Calculations on Mg3Sb2 (space group P-3m1) (at 3 GPa) with PET-MAD-S 1.6 (machine-learned potential) yield a volume per atom of 25 Å^3/atom. In the lab, Mg3Sb2 (P-3m1) at ambient pressure shows a volume of 26.18 Å³/atom (diffraction). Calculations on LiIrS2 (space group R-3m) with HSE06 yield a computed band gap of 2.1 eV. With HSE06, we obtain for potassium tetracyanopalladate (space group C2/m) a computed minimum direct band gap of 5.68 eV, a calculated density of 2.03 g/cm³ and a formation energy ΔE$_{cp}$ relative to the most competing phases of 90 meV per atom. Calculations on Sc2Al (space group I4/mcm) with r2SCAN yield a total magnetic moment per atom of 0.4 Bohr magnetons per atom. With SevenNet-0 (machine-learned potential), we obtain for monteponite (cadmium(II) oxide) ((111) biaxial strain, ε = +0.75%) (remark: without LO-TO splitting) a highest-frequency Γ mode without LO–TO splitting of 234 cm⁻¹. In experiments on unstrained CdO (rocksalt, Fm-3m), the highest zone-centre phonon is 262 cm⁻¹ (infrared measurements). Calculations on Mg$_{2}$SrSb$_{2}$ (space group P$\bar{3}$m1) (at the lattice parameters of SrMg$_{2}$Bi$_{2}$) with PBEsol+D3(BJ) yield a computed direct band gap of 1.356 eV. Calculations on Ga$_{3}$AlP$_{4}$ (space group P$\bar{4}$3m) with PET-OMAD-S (machine-learned potential) yield a polycrystalline P-wave velocity of 6.126 km s⁻¹, a S-wave velocity of the polycrystalline material of 3.466 km s⁻¹ and a θ$_{D}$ from the mean sound velocity of 421.4 K. Calculations on orthorhombic GeS (space group Pnma) with r2SCAN+rVV10 with independent particles and HSE06's gap yield an IPA optical dielectric constant of 10.34, a difference in optical absorption threshold between polarizations of 0.49 eV, a theoretical maximum solar cell efficiency for a film 500 nm thick of 14.8 % and an optical absorption coefficient α at 589 nm of 0.38 per μm. In experiments on it, the electronic permittivity is 14.8 (along c). With r2SCAN+rVV10, we obtain for RbFeS2 (space group C2/c) an E$_{form}$ of -1.1 eV per atom. With r2SCAN+D3(BJ), we obtain for Ag$_{3}$LiBr$_{4}$ (space group Pm$\bar{3}$m) a volume per atom of 23 Å^3/atom. With PBE, we obtain for a CuCo(11$\bar{2}$0) slab (space group P$\bar{6}$m2) (4.9 Å slab) a total magnetic moment per atom of 0.8 Bohr magnetons per atom. With HSE06+D3, we obtain for Pb2HgO2Cl2 (space group C2/m) a total magnetic moment per atom of 0.0 Bohr magnetons per atom. With rigid-ion Morse (force field), we obtain for Sn$_{2}$GeSiO$_{8}$ (space group Pmmm) (uniaxially strained by +1.6% along [100]) a volume per atom of 11 Å^3/atom. With r2SCAN, we obtain for SnIrEr (space group P$\bar{6}$2m) a volume per atom of 21 Å^3/atom. With r2SCAN, we obtain for K$_{3}$RbO$_{2}$ (space group P4/nmm) a total magnetic moment per atom of 0.0 Bohr magnetons per atom. Calculations on Mo$_{3}$GaTe$_{3}$ (space group P6$_{3}$/m) with r2SCAN yield a volume per atom of 25 Å^3/atom.